First-principles data

At the PBE0 level, a Be-for-Al substitution adjacent to H in an interstitial position in aluminum nitride shows a (2−/0) thermodynamic transition level above the valence band edge of 4.82 eV.

According to r2SCAN+rVV10, the bcc Li(110)/tetragonal MnGa(110) interface, lattice match 3 has an ideal work of separation of 1.78 J/m2, a shortest interatomic distance across the interface of 2.61 angstrom and a Φ(film) − Φ(substrate) of -1.25 eV.

According to r2SCAN meta-GGA, BiK₃O₄ (P1̄) has a high-frequency edge of the phonon DOS of 640 cm^-1, a highest long-wavelength LO phonon frequency ωLO of 640 cm^-1, a ⟨ωph⟩ of 236 cm^-1, a Debye temperature ΘD based on the mean phonon frequency ⟨ω⟩ of 453 K, a largest phonon band gap of 105 cm^-1 and an E_ZPE of 43.9 meV per atom.

At the r2SCAN+U level, CuF₅Ni (P1̄) shows a calculated full band gap of the gapped spin channel of 2.94 eV.

At the r2SCAN+rVV10 level, cerium antimonide (Fm3̄m) shows a perceptual lightness L* of 69, an a* (CIELAB colour) of -2, a CIELAB b* of 2 and a chroma C* of 2.

At the r2SCAN+U level, Co2B2O5 (P-1) shows a mean on-site force constant Φii of Co of 173 N/m, a mean on-site force constant Φii of B of 620 N/m and a mean on-site force constant Φii of O of 357 N/m.

At the r2SCAN+SOC level, p-type conduction in AgSSb (Pnma) (remark: The undoped crystal's own electrons and holes change the coefficient by 10 μV/K or more up to 10¹⁸ per cm³ at 300 K, up to 10¹⁹ at 600 K and up to 10²⁰ at 900 K, and the second set's often at heavier doping and lower temperature too. Those values, of which some even have their sign reversed, hang on the gap, and on giving electrons and holes the same relaxation time. r2SCAN usually makes a gap too narrow) shows a thermopower at 900 K for a doping level of 1e+18 cm⁻³ of -58 uV/K, a thermopower at 900 K for a doping level of 1e+20 cm⁻³ of 200 uV/K and a thermopower at 900 K for a doping level of 1e+21 cm⁻³ of 111 uV/K.

According to HISS, AlLa₂Si₂ (Immm) has a wavenumber of the lowest-lying optical phonon at the Brillouin zone centre (negative if imaginary) of 119.7 cm^-1.

At the r2SCAN meta-GGA level, Ga₄MgPt₂Sc (Amm2) (remark: metallic, and in good metals electrons carry most of the heat) shows a bulk-to-shear modulus ratio of 2.63, a longitudinal sound velocity vL of 4.44 km/s, a transverse elastic wave velocity vt of 2.23 km/s, a mean acoustic wave velocity of 2.50 km/s, a θD of 290 K and a theoretical minimum κL of 0.75 W/m-K.

At the PET-MAD-S 1.6 (machine-learned potential) level, AlGa₄InN₆ (P3m1) (remark: without LO-TO splitting) shows an ω_max(Γ) of 773 cm^-1.

At the r2SCAN meta-GGA level, cesium hexafluoroniobate (R3̄) shows a vibrational free energy at 50 K of 46 meV per atom, a vibrational free energy at 100 K of 40 meV per atom, a vibrational free energy at 200 K of 19 meV per atom, a vibrational free energy at 298 K of -11 meV per atom, a vibrational free energy at 600 K of -142 meV per atom and a vibrational free energy at 1000 K of -374 meV per atom.

According to r2SCAN meta-GGA, Ag₉LaZn₃ (C2/m) has a free-carrier plasma energy without interband screening of 5.01 eV, a minimum Drude plasma frequency over polarization directions of 4.74 eV, a position of the lowest plasmon resonance of 7.91 eV, a plasmonic FOM (−Re ε/Im ε) at 633 nm of 1.4, a percentage of solar radiation absorbed by an opaque slab of 25 % and a visible light transmittance of a 10 nm film of 35 %.

At the r2SCAN meta-GGA level, perovskite lanthanum indate (at 300 K) shows a force from third-order IFCs as % of that from second-order IFCs at classical thermal displacements of 17, a percentage contribution of four-phonon processes to the scattering of heat-carrying phonons of 11 and a percent of lattice heat conduction due to interband phonon tunneling of 12.

At the HSE06 hybrid DFT level, SrNi2P2 (I4/mmm) shows a calculated VBM–CBM gap of 0.00 eV. In the lab, SrNi2P2 (Immm) shows a band gap of 0 eV (a metal, no gap).

At the r2SCAN+rVV10 level, Ba₃STe₂ (Immm) shows an EFG tensor eigenvalue Vzz for Te of 1.91 ×10²¹ V/m², an EFG asymmetry parameter η at the Te site of 0.20, an EFG tensor eigenvalue Vzz for S of 1.40 ×10²¹ V/m², an EFG asymmetry parameter η at the S site of 0.76, a magnitude of CQ(S) of 2.35 MHz and a highest zero-field quadrupole resonance frequency of the S nuclei of 1.28 MHz.

According to r2SCAN meta-GGA, Ca₃MoO₆Sc (R3̄c) has a bulk modulus K of 120 GPa.